compound & space group & case & functional & result & observed \\
\hline
Rh8Ir2Pt & C2/m, no. 12 & - & r2SCAN meta-GGA & Fermi-level DOS including spin-orbit effects 1.16 per eV per atom; cohesive energy per atom with spin-orbit coupling (SOC) 5.49 eV per atom & - \\
Sn3Se2S & Immm, no. 71 & - & r²SCAN+rVV10 & selenium electric field gradient (V_zz) -1.18 ×10²¹ V/m²; sulfur electric field gradient (V_zz) 1.02 ×10²¹ V/m²; size of the S NMR quadrupolar coupling C_Q 1.71 MHz; frequency of the uppermost S NQR line 0.857 MHz & - \\
MgVP2O7 & P-1, no. 2 & - & r²SCAN+U & energy separation between the spin-up and spin-down valence band maxima 3.19 eV; onset of opposite-spin states above the bottom of the conduction band 0.20 eV & - \\
AgGaGeO4 & I-4, no. 82 & - & GGA-PBEsol & m_e* 0.30 m₀ & - \\
Sr3Ni2Si3 & Cmcm & - & r2SCAN meta-GGA & colour parameter L* 70; a* coordinate in CIELAB color space 4; b* value 3; chroma C* 5 & - \\
La2Pd3AgAs4 & P-4m2, no. 115 & - & r2SCAN meta-GGA & bulk modulus K 107 GPa & - \\
Y3Co2Ge7 & Cmmm, no. 65 & - & r2SCAN meta-GGA & colour parameter L* 79; a* coordinate in CIELAB color space -2; b* value 1; chroma C* 2 & - \\
KHS2O7 & P21/c & - & r2SCAN meta-GGA & second-order elastic constant C11 26.3 GPa; second-order elastic constant C12 9.6 GPa; second-order elastic constant C13 12.6 GPa; second-order elastic constant C22 28.7 GPa; second-order elastic constant C23 13.5 GPa; second-order elastic constant C33 26.5 GPa & - \\
C54 TiGe2 & Fddd & -1.5% uniaxial strain along [001] & HSE03 & volume per atom 16 Å³/atom & unstrained TiGe2 (Fddd): volume 15.97 Å³/atom (diffraction) \\
Sr2N (strontium subnitride) & R-3m, no. 166 & - & RPA@r²SCAN & heat of formation -0.6 eV per atom & - \\
YNbRu2 & P4/mmm, no. 123 & - & r2SCAN meta-GGA & yttrium electric field gradient (V_zz) -2.92 ×10²¹ V/m²; EFG asymmetry (Y) 0.00; niobium electric field gradient (V_zz) -0.27 ×10²¹ V/m²; EFG asymmetry (Nb) 0.00; size of the Nb NMR quadrupolar coupling C_Q 2.08 MHz; frequency of the uppermost Nb NQR line 0.346 MHz & - \\
PdPt4Au4 & I4/mmm, no. 139 & - & r2SCAN meta-GGA & palladium electric field gradient (V_zz) -1.72 ×10²¹ V/m²; EFG asymmetry (Pd) 0.00; size of the Pd NMR quadrupolar coupling C_Q 27.5 MHz; frequency of the uppermost Pd NQR line 8.26 MHz & - \\